Calculated properties

Within r2SCAN, intermetallic ScPtGa (space group P-62m) is found to have a shear modulus G of 48.1 GPa, a Young's modulus of elasticity of 129 GPa, a Poisson coefficient of 0.34, a density ρ of 9.94 g/cm3, a bulk modulus B of 134 GPa and an AU of 0.76. intermetallic La2Pt (space group R-3m) was studied in r2SCAN, where its shear modulus G equals 11 GPa and its Young's modulus of elasticity equals 28 GPa. Within r2SCAN, the dysprosium ruthenium silicide DyRuSi (space group Pnma) is found to have a shear modulus G of 57.1 GPa, a Young's modulus of elasticity of 151 GPa, a Poisson coefficient of 0.32, a density ρ of 9.12 g/cm3, a bulk modulus B of 141 GPa and an AU of 0.69. intermetallic NiPd2Ag (space group P4/mmm) was studied in r2SCAN, where its shear modulus G equals 54 GPa and its Young's modulus of elasticity equals 144 GPa. the strontium copper palladium oxide SrCu3Pd4O12 (space group Im-3) was studied in r2SCAN, where its shear modulus G equals 59.6 GPa, its Young's modulus of elasticity equals 163 GPa, its Poisson coefficient equals 0.37, its density ρ equals 7.05 g/cm3, its bulk modulus B equals 205 GPa and its AU equals 0.03. the yttrium rhodium boride YRh3B2 (space group P6/mmm) was studied in r2SCAN, where its shear modulus G equals 113 GPa and its Young's modulus of elasticity equals 291 GPa. intermetallic Nb2Pd4Pt (space group C2/m) was studied in r2SCAN, where its shear modulus G equals 75.2 GPa, its Young's modulus of elasticity equals 203 GPa, its Poisson coefficient equals 0.35, its density ρ equals 12.3 g/cm3, its bulk modulus B equals 219 GPa and its AU equals 0.91. ordered Ga1.75Al0.25O3 (space group P-1) was studied in r2SCAN, where its shear modulus G equals 83.7 GPa, its Young's modulus of elasticity equals 218 GPa, its Poisson coefficient equals 0.30, its density ρ equals 5.68 g/cm3, its bulk modulus B equals 184 GPa and its AU equals 0.87. Within r2SCAN+U, the bismuth iron gallium oxide Bi2FeGaO6 (space group Pc) is found to have a shear modulus G of 41 GPa. intermetallic MnIr2Al4 (space group R-3m) was studied in r2SCAN, where its shear modulus G equals 85 GPa and its Young's modulus of elasticity equals 219 GPa. MgBaSbBr (space group P4/nmm) was studied in r2SCAN, where its shear modulus G equals 17 GPa and its Young's modulus of elasticity equals 44 GPa. intermetallic MnPd4Pt (space group Cmmm) was studied in r2SCAN, where its shear modulus G equals 69.0 GPa, its Young's modulus of elasticity equals 184 GPa, its Poisson coefficient equals 0.33, its density ρ equals 12.5 g/cm3, its bulk modulus B equals 183 GPa and its AU equals 0.88. the cesium palladium iodide Cs2PdI6 (space group Fm-3m) was studied in r2SCAN+rVV10, where its shear modulus G equals 7.7 GPa, its Young's modulus of elasticity equals 19.7 GPa, its Poisson coefficient equals 0.28, its density ρ equals 5.23 g/cm3, its bulk modulus B equals 15.1 GPa and its AU equals 0.70. the iron gold oxide FeAuO3 (space group C2/m) was studied in r2SCAN+U, where its shear modulus G equals 35.1 GPa, its Young's modulus of elasticity equals 96.7 GPa, its Poisson coefficient equals 0.38, its density ρ equals 8.03 g/cm3, its bulk modulus B equals 102 GPa and its AU equals 11. Within r2SCAN+U, V3Ni2AgCa2O12 (space group P21/c) is found to have a shear modulus G of 40 GPa and a Young's modulus of elasticity of 106 GPa. Within r2SCAN+rVV10, GeO (space group Pca21) is found to have a shear modulus G of 20.9 GPa, a Young's modulus of elasticity of 48.5 GPa, a Poisson coefficient of 0.16, a density ρ of 4.67 g/cm3, a bulk modulus B of 21.5 GPa and an AU of 3.2. Within r2SCAN, the hafnium titanium nitride Hf2Ti3N4 (space group P-3m1) is found to have a shear modulus G of 143 GPa, a Young's modulus of elasticity of 358 GPa, a Poisson coefficient of 0.25, a density ρ of 8.96 g/cm3 and a bulk modulus B of 242 GPa. LiZr2As3O12 (space group R-3c) was studied in r2SCAN, where its shear modulus G equals 36.6 GPa, its Young's modulus of elasticity equals 93.8 GPa, its Poisson coefficient equals 0.28, its density ρ equals 3.71 g/cm3, its bulk modulus B equals 66.6 GPa and its AU equals 0.60. Within r2SCAN+U, ZnMnSiO4 (space group Cmcm) is found to have a shear modulus G of 57.9 GPa, a Young's modulus of elasticity of 154 GPa, a Poisson coefficient of 0.33, a density ρ of 4.60 g/cm3, a bulk modulus B of 150 GPa and an AU of 0.80. Within r2SCAN, the barium zirconium oxide Ba2ZrO3 (space group Immm) is found to have a shear modulus G of 44 GPa and a Young's modulus of elasticity of 113 GPa. In the lab, HfO2 (P21/c) shows a shear modulus of 109.2 GPa (powder, sonic resonance at room temperature). In the lab, HfO2 (PbCl2 type, Pnma) shows a bulk modulus of 340 GPa. In the lab, HfO2 (monoclinic, P21/c) shows a Young's modulus of 246 GPa (ceramic, 298 K). In the lab, HfO2 (phase not stated) shows a Poisson's ratio of 0.25 (bulk value) and a density of 10.2 g/cm³. ferroelectric orthorhombic HfO2 was studied in r2SCAN, where its shear modulus G equals 119 GPa, its Young's modulus of elasticity equals 302 GPa, its Poisson coefficient equals 0.27, its density ρ equals 10.5 g/cm3, its bulk modulus B equals 222 GPa and its AU equals 0.18. Within r2SCAN+U, Mn3Li8GeO9 (space group P31m) is found to have a shear modulus G of 29 GPa and a Young's modulus of elasticity of 78 GPa. Within r2SCAN, TiZrCS (space group P-6m2) is found to have a shear modulus G of 126 GPa, a Young's modulus of elasticity of 305 GPa, a Poisson coefficient of 0.21, a density ρ of 5.43 g/cm3, a bulk modulus B of 178 GPa and an AU of 0.09. Within r2SCAN+rVV10, C11H11NO2 (space group P21) is found to have a shear modulus G of 6.7 GPa, a Young's modulus of elasticity of 17.1 GPa, a Poisson coefficient of 0.28, a density ρ of 1.43 g/cm3, a bulk modulus B of 13.0 GPa and an AU of 1.2.